DFT results

1. orthorhombic MnHf2 (Cmcm): r2SCAN ΔHf 0.0 eV/atom
2. hexagonal LaLiTe (P-6m2): r2SCAN+rVV10 ΔHf -1.2 eV/atom
3. triclinic C9H10BrNO4S (P-1): r2SCAN+rVV10 ΔHf -0.3 eV/atom
4. IrSnP (P21/c): r2SCAN ΔHf -0.5 eV/atom
5. Hf4AuZn (Cmmm): AM05 (remark: doubtful: it includes the strain energy of another functional's geometry) ΔHf -0.3 eV/atom
6. monoclinic PaPb2Rb3S6 (C2/m): r2SCAN+rVV10 ΔHf -1.4 eV/atom
7. tetragonal Sn2AuBaGe (I4mm): r2SCAN ΔHf -0.5 eV/atom
8. monoclinic Sc3La3As2S (Cm): SevenNet-l3i5 (machine-learned potential) ΔHf -1.1 eV/atom
9. RbSH (R3m): r2SCAN+rVV10 ΔHf -0.9 eV/atom; vs expt.: RbSH (R-3m): formation enthalpy -62.4 kcal/mol (298 K)
10. cubic aluminum arsenide: RPBE ΔHf -0.5 eV/atom; vs expt.: formation enthalpy -120 kJ/mol (298 K, thermochemical tables)
11. monoclinic Mg4CaSrP2As2 (Cm): PBEsol ΔHf -1.0 eV/atom
12. cubic TiBi12O20 (I23): LDA ΔHf -1.6 eV/atom
13. monoclinic titanium dioxide (TiO2) (Cm): r2SCAN ΔHf -3.2 eV/atom; vs expt.: TiO2 (rutile, P42/mnm): formation enthalpy -944 kJ/mol (298 K)
14. Pb0.5In0.5Te (Fm-3m), random alloy: r2SCAN+rVV10 ΔHf -0.4 eV/atom
15. monoclinic Sn4CdMgO6 (Pm): PBEsol+D3(BJ) (remark: doubtful: it includes the strain energy of another functional's geometry) ΔHf -1.4 eV/atom
16. GdPd (Cmcm): vdW-DF-cx ΔHf -0.9 eV/atom; vs expt.: formation enthalpy -165.2 kJ/mol (powder, direct synthesis calorimetry)